DFT results

We ran PBEsol+DMFT at 600 K with a fixed double counting on titanium iron aluminum silicide (Ti₆Fe₂₄AlSi₁₇) (Immm) (double counting: fixed, bands: pbesol, kelvin: 600) and found that its magnetic-ion contribution to the states at the poorer edge of the DMFT gap (0 if there is no gap or a wide band sets it) is 0.00 % and its electronic heat capacity coefficient by DMFT is 10 mJ/(mol K²).
When titanium vanadium silicide (Ti₃V₂Si₃) (P6₃/mcm) is calculated with PBEsol+DMFT at 600 K with a fixed double counting, the magnetic-ion contribution to the states at the poorer edge of the DMFT gap (0 if there is no gap or a wide band sets it) is 0.00 % and the electronic heat capacity coefficient by DMFT is 18.64 mJ/(mol K²).
We ran PBEsol+DMFT at 600 K with a fixed double counting on Y₁₂Co₆Cu intermetallic (Im3̄) and found that its magnetic-ion contribution to the states at the poorer edge of the DMFT gap (0 if there is no gap or a wide band sets it) is 0.00 % and its electronic heat capacity coefficient by DMFT is 44.8 mJ/(mol K²).
When Hf₂NiAl₈ intermetallic (P4/mmm) is calculated with r²SCAN+DMFT at 600 K with a fixed double counting, the magnetic-ion contribution to the states at the poorer edge of the DMFT gap (0 if there is no gap or a wide band sets it) is 0.00 % and the electronic heat capacity coefficient by DMFT is 10.2 mJ/(mol K²).
When hafnium tantalum carbide (Hf₂Ta₂C₃) (C2/m) is calculated with PBEsol+DMFT at 600 K with a fixed double counting, the magnetic-ion contribution to the states at the poorer edge of the DMFT gap (0 if there is no gap or a wide band sets it) is 0.00 % and the electronic heat capacity coefficient by DMFT is 5.18 mJ/(mol K²).
When W₂Cr intermetallic (Cmcm) is calculated with PBEsol+DMFT at 600 K with a fixed double counting, the magnetic-ion contribution to the states at the poorer edge of the DMFT gap (0 if there is no gap or a wide band sets it) is 0.00 % and the electronic heat capacity coefficient by DMFT is 4.17 mJ/(mol K²).
When ScCoGe3 (Cmmm) is calculated with PBEsol+DMFT at 600 K with a fixed double counting, the magnetic-ion contribution to the states at the poorer edge of the DMFT gap (0 if there is no gap or a wide band sets it) is 0.00 % and the electronic heat capacity coefficient by DMFT is 7.65 mJ/(mol K²).
When gadolinium nickel phosphide (GdNi₂P₂) (I4/mmm) is calculated with PBEsol+DMFT at 600 K with a fixed double counting, the magnetic-ion contribution to the states at the poorer edge of the DMFT gap (0 if there is no gap or a wide band sets it) is 0.00 % and the electronic heat capacity coefficient by DMFT is 4.65 mJ/(mol K²).
When Zr3Co3NiSn3 (P3m1) (double counting: fixed, bands: r2scan, kelvin: 600) is calculated with r²SCAN+DMFT at 600 K with a fixed double counting, the magnetic-ion contribution to the states at the poorer edge of the DMFT gap (0 if there is no gap or a wide band sets it) is 0.00 % and the electronic heat capacity coefficient by DMFT is 61 mJ/(mol K²).
When lithium vanadium nitride (LiV₂N₃) (P6₃/mcm) (double counting: fixed, bands: r2scan, kelvin: 600) is calculated with r²SCAN+DMFT at 600 K with a fixed double counting, the magnetic-ion contribution to the states at the poorer edge of the DMFT gap (0 if there is no gap or a wide band sets it) is 0.00 % and the electronic heat capacity coefficient by DMFT is 11.94 mJ/(mol K²).
We ran r²SCAN+DMFT at 600 K with a fixed double counting on nickel gallium germanide (Ni₂GaGe₃) (P4̄m2) (double counting: fixed, bands: r2scan, kelvin: 600) and found that its magnetic-ion contribution to the states at the poorer edge of the DMFT gap (0 if there is no gap or a wide band sets it) is 0.00 % and its electronic heat capacity coefficient by DMFT is 5.562 mJ/(mol K²).
When GdCoGa₅ intermetallic (P4/mmm) is calculated with r²SCAN+DMFT at 600 K with a fixed double counting, the magnetic-ion contribution to the states at the poorer edge of the DMFT gap (0 if there is no gap or a wide band sets it) is 0.00 % and the electronic heat capacity coefficient by DMFT is 4.83 mJ/(mol K²).
When Zr₂Co₂In intermetallic (P4/mbm) is calculated with r²SCAN+DMFT at 600 K with a fixed double counting, the magnetic-ion contribution to the states at the poorer edge of the DMFT gap (0 if there is no gap or a wide band sets it) is 0.00 % and the electronic heat capacity coefficient by DMFT is 16.0 mJ/(mol K²).
When TiCrMnC (P4/mmm) (double counting: fixed, bands: r2scan, kelvin: 600) is calculated with r²SCAN+DMFT at 600 K with a fixed double counting, the magnetic-ion contribution to the states at the poorer edge of the DMFT gap (0 if there is no gap or a wide band sets it) is 0.00 % and the electronic heat capacity coefficient by DMFT is 18.0 mJ/(mol K²).
We ran r²SCAN+DMFT at 600 K with a fixed double counting on C54 TiSi2 (Fddd) (double counting: fixed, bands: r2scan, kelvin: 600) and found that its magnetic-ion contribution to the states at the poorer edge of the DMFT gap (0 if there is no gap or a wide band sets it) is 0.00 % and its electronic heat capacity coefficient by DMFT is 2.61 mJ/(mol K²). As measured, TiSi2 (Fddd) has a Sommerfeld coefficient of 3.36 mJ/(mol K²) (from 1.6 to 22 K, from the heat capacity, on a single crystal).
We ran PBEsol+DMFT at 600 K with a fixed double counting on CaCu5-type Ni₅Y and found that its magnetic-ion contribution to the states at the poorer edge of the DMFT gap (0 if there is no gap or a wide band sets it) is 0.00 % and its electronic heat capacity coefficient by DMFT is 35.4 mJ/(mol K²). In experiments on Ni5Y (P6/mmm), the Sommerfeld coefficient is 36.42 mJ/(mol K²) (Haucke compound, polycrystal, low-temperature calorimetry).
When NbV₂Mn₆ intermetallic (Fmmm) (double counting: fixed, bands: r2scan, kelvin: 600) is calculated with r²SCAN+DMFT at 600 K with a fixed double counting, the magnetic-ion contribution to the states at the poorer edge of the DMFT gap (0 if there is no gap or a wide band sets it) is 0.00 % and the electronic heat capacity coefficient by DMFT is 81 mJ/(mol K²).
When Ni₄As₃SeS₄ (R3) is calculated with PBEsol+DMFT at 600 K with a fixed double counting, the magnetic-ion contribution to the states at the poorer edge of the DMFT gap (0 if there is no gap or a wide band sets it) is 0.00 % and the electronic heat capacity coefficient by DMFT is 24.5 mJ/(mol K²).
We ran r²SCAN+DMFT at 600 K with a fixed double counting on NiNb3S6 (P6322) and found that its magnetic-ion contribution to the states at the poorer edge of the DMFT gap (0 if there is no gap or a wide band sets it) is 0.00 % and its electronic heat capacity coefficient by DMFT is 37.3 mJ/(mol K²).
We ran r²SCAN+DMFT at 600 K with a fixed double counting on titanium aluminum carbide (Ti₂Al₄C₅) (R3̄m) and found that its magnetic-ion contribution to the states at the poorer edge of the DMFT gap (0 if there is no gap or a wide band sets it) is 0.00 % and its electronic heat capacity coefficient by DMFT is 4 mJ/(mol K²).
We ran r²SCAN+DMFT at 600 K with a fixed double counting on scandium titanium silicide (Sc₂Ti₃Si₄) (Pnma) (double counting: fixed, bands: r2scan, kelvin: 600) and found that its magnetic-ion contribution to the states at the poorer edge of the DMFT gap (0 if there is no gap or a wide band sets it) is 0.00 % and its electronic heat capacity coefficient by DMFT is 19.98 mJ/(mol K²).
We ran PBEsol+DMFT at 600 K with a fixed double counting on Ti₂NbTl intermetallic (Cmcm) (double counting: fixed, bands: pbesol, kelvin: 600) and found that its magnetic-ion contribution to the states at the poorer edge of the DMFT gap (0 if there is no gap or a wide band sets it) is 0.00 % and its electronic heat capacity coefficient by DMFT is 11.96 mJ/(mol K²).
When Co₂Cu₃ intermetallic (R3̄m) (double counting: fixed, bands: r2scan, kelvin: 600) is calculated with r²SCAN+DMFT at 600 K with a fixed double counting, the magnetic-ion contribution to the states at the poorer edge of the DMFT gap (0 if there is no gap or a wide band sets it) is 0.00 % and the electronic heat capacity coefficient by DMFT is 27.5 mJ/(mol K²).
When iron nickel antimonide (FeNiSb₄) (P2₁/c) (double counting: fixed, bands: r2scan, kelvin: 600) is calculated with r²SCAN+DMFT at 600 K with a fixed double counting, the magnetic-ion contribution to the states at the poorer edge of the DMFT gap (0 if there is no gap or a wide band sets it) is 0.00 % and the electronic heat capacity coefficient by DMFT is 3.30 mJ/(mol K²).
When Ti₄Mn₃Al intermetallic (P4/mmm) (double counting: fixed, bands: pbesol, kelvin: 600) is calculated with PBEsol+DMFT at 600 K with a fixed double counting, the magnetic-ion contribution to the states at the poorer edge of the DMFT gap (0 if there is no gap or a wide band sets it) is 0.00 % and the electronic heat capacity coefficient by DMFT is 26.4 mJ/(mol K²).
When ZrVMo intermetallic (Imma) is calculated with PBEsol+DMFT at 600 K with a fixed double counting, the magnetic-ion contribution to the states at the poorer edge of the DMFT gap (0 if there is no gap or a wide band sets it) is 0.00 % and the electronic heat capacity coefficient by DMFT is 10.5 mJ/(mol K²).
We ran r²SCAN+DMFT at 600 K with a fixed double counting on TmNiSn intermetallic (Pnma) (remark: 4f levels left out) and found that its magnetic-ion contribution to the states at the poorer edge of the DMFT gap (0 if there is no gap or a wide band sets it) is 0.00 % and its electronic heat capacity coefficient by DMFT is 4.14 mJ/(mol K²).
When titanium chromium manganese carbide (Ti₃CrMn₂C) (Fd3̄m) (double counting: fixed, bands: pbesol, kelvin: 600) is calculated with PBEsol+DMFT at 600 K with a fixed double counting, the magnetic-ion contribution to the states at the poorer edge of the DMFT gap (0 if there is no gap or a wide band sets it) is 0.00 % and the electronic heat capacity coefficient by DMFT is 30.8 mJ/(mol K²).
We ran r²SCAN+DMFT at 600 K with a fixed double counting on zirconium titanium silicide (Zr₃Ti₂Si₃) (P6₃/mcm) and found that its magnetic-ion contribution to the states at the poorer edge of the DMFT gap (0 if there is no gap or a wide band sets it) is 0.00 % and its electronic heat capacity coefficient by DMFT is 9.28 mJ/(mol K²).
When Ti5Si2C3 (R-3m) is calculated with PBEsol+DMFT at 600 K with a fixed double counting, the magnetic-ion contribution to the states at the poorer edge of the DMFT gap (0 if there is no gap or a wide band sets it) is 0.00 % and the electronic heat capacity coefficient by DMFT is 6.7 mJ/(mol K²).
We ran PBEsol+DMFT at 600 K with a fixed double counting on FeSiB (C2/m) and found that its magnetic-ion contribution to the states at the poorer edge of the DMFT gap (0 if there is no gap or a wide band sets it) is 0.00 % and its electronic heat capacity coefficient by DMFT is 13.68 mJ/(mol K²).
When Gd₁₂Co₆Pb intermetallic (Im3̄) is calculated with PBEsol+DMFT at 600 K with a fixed double counting, the magnetic-ion contribution to the states at the poorer edge of the DMFT gap (0 if there is no gap or a wide band sets it) is 0.00 % and the electronic heat capacity coefficient by DMFT is 19.9 mJ/(mol K²).